| crystal | symmetry | system | theory | result | observed |
|---|---|---|---|---|---|
| PbZrO₃ (lead zirconate) | P2₁/c, no. 14 | - | DFT-HSE06 | cell parameter a 7.151 Å; lattice parameter b 5.555 Å; c-axis lattice parameter 7.648 Å; ρ 7.658 g/cm^3; average nearest-neighbor distance 2.093 Å; interaxial angle β in the conventional cell 98.44 deg | PbZrO3 (Pbam): density 8.3 g/cm³ |
| D022 TaPd₃ | I4/mmm, no. 139 | vanadium substituting for Pd (site 1 of 2), 1 out of 27 | DFT-r2SCAN | cell parameter a 3.897 Å; c-axis lattice parameter 8.000 Å; mean distance between the dopant and its 12 nearest neighbours 2.765 Å; ΔV/V (per-atom volumes) 0.030 % | - |
| cubic thallium cadmium sulfate | - | - | LAK | cell parameter a 10.458 Å | a = 10.385 Å (langbeinite) |
| Ba(N₃)₂ (barium azide) | P2₁/m, no. 11 | - | r²SCAN+D3 | cell parameter a 5.436 Å; lattice parameter b 4.362 Å; c-axis lattice parameter 9.599 Å; ∠(a, c) 99.34 deg | a = 5.448, b = 4.399, c = 9.613 Å (single crystal, single-crystal X-ray diffraction, on the paper's own axes) |